DFT results

| crystal | space group | case | functional | average volume per atom [A^3/atom] | observed |
|---|---|---|---|---|---|
| dirubidium trisulfide | Cmc21, No. 36 | - | r2SCAN+rVV10 | 29.5 | volume = 30.28 Å³/atom (diffraction) |
| WS4 | C2, No. 5 | - | r2SCAN+D4 | 20.9 | - |
| rock-salt hafnium(III) nitride | - | [001] axis strained uniaxially by +3% | SevenNet-l3i5 (machine-learned potential) | 11.9 | unstrained HfN (Fm-3m): volume = 11.53 Å³/atom (diffraction) |
| B2 cobalt monoaluminide | Pm-3m, No. 221 | - | r2SCAN meta-GGA | 11.3 | - |
| LiSc2Tc | Fm-3m, No. 225 | - | r2SCAN meta-GGA | 17.7 | - |
| Li4(SO4)S | I41/amd, No. 141 | - | r2SCAN meta-GGA | 13.6 | - |
| IrP2 | P21/c | - | r2SCAN+rVV10 | 15.2 | - |
| lead chloroiodide | C2/m, No. 12 | - | r2SCAN+rVV10 | 31.9 | - |
| CaLuAu2Si2 | P-6m2 | no spin | r2SCAN meta-GGA | 20.0 | - |
| sodium metatantalate | R-3c, No. 167 | - | SevenNet-0 (machine-learned potential) | 12.2 | NaTaO3 (Pnma): volume = 12.54 Å³/atom (diffraction) |
| Ba3CrO5 | P4/mbm, No. 127 | - | r2SCAN+U | 16.2 | - |
| cesium hexaiodotellurate(IV) | Fm-3m, No. 225 | - | DFT (PBEsol) | 43.5 | - |